{"formula": "tetragonal ordered Mg0.5Cd0.5GeP2", "sg": "#82", "xc": "r2SCAN+SOC", "undoped a-axis Seebeck coefficient at 900 K [μV K⁻¹]": -219, "intrinsic Seebeck coefficient along the c axis at 900 K [μV K⁻¹]": -195}
{"formula": "3C-SiC(001) with a ZrSi overlayer", "xc": "r2SCAN with HSE06 band edges", "remark": "this method failed its lab check", "electron Schottky barrier [eV]": 0.33, "hole Schottky barrier [eV]": 1.89}
{"formula": "Cs2TlCl5", "sg": "I4mm", "case": "+1.5% uniaxial strain along [110]", "xc": "HLE16", "computed band gap [eV]": 2.82}
{"formula": "orthorhombic Al10 Ca1 Os2", "sg": "#63", "xc": "r2SCAN", "r.m.s. velocity on the Fermi surface [10⁵ m/s]": 3.06, "plasma frequency ωp along a [eV]": 1.97, "b-axis plasma energy ħω_p [eV]": 2.20, "c-axis plasma energy ħω_p [eV]": 2.31}
{"formula": "orthorhombic Mn1 O1 Rb1 Se1", "sg": "#59", "xc": "r2SCAN", "ħω_p [eV]": 3.77, "rms band velocity at the Fermi level [×10⁵ m/s]": 9.89, "figure of merit ρ0λ [×10⁻¹⁶ Ω m²]": 37.3, "lowest plasma frequency ωp [eV]": 0.13, "maximum Drude plasma frequency [eV]": 6.21, "ρ × λ (best axis) [×10⁻¹⁶ Ω m²]": 15.3}
{"formula": "tetragonal Co1 Ni1 Si2 V2", "sg": "#115", "case": "(001)-plane biaxial strain: -1%", "xc": "AM05", "DOS within ~0.2 eV of EF [states/eV per atom]": 1.068, "maximum site-projected spin moment [Bohr magnetons]": 0.001}
{"formula": "Fe7C3", "sg": "Pnma", "xc": "revPBE+D3", "formation energy from the elements [eV/atom]": 0.01}
{"formula": "V3Pd/amorphous HfO2", "xc": "r2SCAN", "remark": "a learned potential made the glass", "work function of the separated electrode [eV]": 3.922, "work per unit area to separate the interface without relaxation [J m⁻²]": 2.745}
{"formula": "hexagonal Ba2 I6 Sr1", "sg": "#189", "xc": "r2SCAN+rVV10", "conduction-band density-of-states effective mass [m_0]": 0.51, "conduction band effective density of states Nc at 300 K [cm^-3]": 9.2e+18, "CB1–CB2 separation [eV]": 0.91, "hole eff. mass [m_0]": 2.1, "effective hole mass for density of states calculations [m_0]": 5.8, "hole effective density of states (Nv) at 300 K [cm^-3]": 3.5e+20}
{"formula": "triclinic Ge1 Pu1 Rb1 S4", "sg": "#2", "xc": "r2SCAN+rVV10", "Pu-projected spin moment magnitude from a calculation with spin-orbit coupling [Bohr magnetons]": 4.59, "net spin magnetic moment including spin–orbit interaction [μB per formula unit]": 4.85}
{"formula": "rhombohedral Na1 S6 Sb2 U1", "sg": "#146", "xc": "r2SCAN+rVV10", "conduction-band density-of-states effective mass [m_0]": 6.8, "conduction band effective density of states Nc at 300 K [cm^-3]": 4.5e+20, "CB1–CB2 separation within the CBM spin channel [eV]": 0.02, "energy separation to the opposite-spin conduction band minimum [eV]": 0.24, "hole eff. mass [m_0]": 19, "effective hole mass for density of states calculations [m_0]": 6.3}
{"formula": "L12 CrNi3", "sg": "#221", "case": "+2% [001] uniaxial strain", "xc": "PBEsol", "computed band gap [eV]": 0.00}
{"formula": "Zr2Pt4Al3", "sg": "Cmce", "xc": "r2SCAN", "N(EF) with SOC [per eV per atom]": 0.51, "E_coh with spin-orbit coupling [eV/atom]": 5.84}
{"formula": "C5H6O2S3Se", "sg": "P21/c", "xc": "r2SCAN+rVV10", "atomic volume [Å^3/atom]": 12.0, "experiment": "volume = 12.50 Å³/atom (diffraction)"}
{"formula": "monoclinic ordered MgSiSb0.5P0.5As", "sg": "#5", "case": "cell parameters taken from Cd2Si2SbPAs2", "xc": "r2SCAN", "average nearest-neighbor distance [Å]": 2.409, "mean Mg-site bond distance (CN = 4) [Å]": 2.664}
{"formula": "monoclinic Ga1 La2 Sn2", "sg": "#12", "case": "Sn-119 Moessbauer spectrometry", "xc": "r2SCAN", "⟨δ⟩ relative to CaSnO3 or SnO2 [mm/s]": 1.92}